[DFT (r2SCAN)] Fe1 Mo1 Sn1 [F-43m, no. 216]: bulk modulus = 188 GPa
[DFT (r2SCAN)] quadruple perovskite YCu3Cr4O12: bulk modulus = 235 GPa
[DFT (LDA)] cubic GaV4S8: bulk modulus = 98 GPa; vs experiment: bulk modulus 116.3 GPa (single crystal, 295 K, single-crystal synchrotron X-ray diffraction in a diamond anvil cell)
[PET-OMAD-S (machine-learned potential)] C1 Ge1 Si4 [Imm2, no. 44]: bulk modulus = 109 GPa
[r2SCAN+rVV10] Ba5 P9 [Fdd2, no. 43]: bulk modulus = 44 GPa
[DFT (r2SCAN)] Ag3 Cu1 Hf2 [P4mm, no. 99]: bulk modulus = 134 GPa
[DFT (r2SCAN)] Al2 Pt1 V1 [P4/mmm, no. 123]: bulk modulus = 160 GPa
[DFT (r2SCAN)] Au1 Sr4 Zn1 [P4/mmm, no. 123]: bulk modulus = 22 GPa
[DFT (r2SCAN)] Zr5TaN6 [C2/m]: bulk modulus = 277 GPa
[DFT (r2SCAN)] scheelite HfGeO4: bulk modulus = 238 GPa; vs experiment: bulk modulus 242 GPa
[DFT (r2SCAN)] Co1 Ga3 Y1 [Pm-3m, no. 221]: bulk modulus = 97 GPa
[DFT (r2SCAN)] Ni3 Pt2 Ta2 [C2/m, no. 12]: bulk modulus = 255 GPa
[r2SCAN+U] Zn2Cr3O8 [P-1]: bulk modulus = 161 GPa
[MACE-MPA-0 (machine-learned potential)] VRu2Zn [Fm-3m]: bulk modulus = 231 GPa
[DFT (r2SCAN)] Li2 Mg2 O11 Si4 [P-1, no. 2]: bulk modulus = 82 GPa
[DFT (r2SCAN)] Ta8W2Mo [C2/m]: bulk modulus = 225 GPa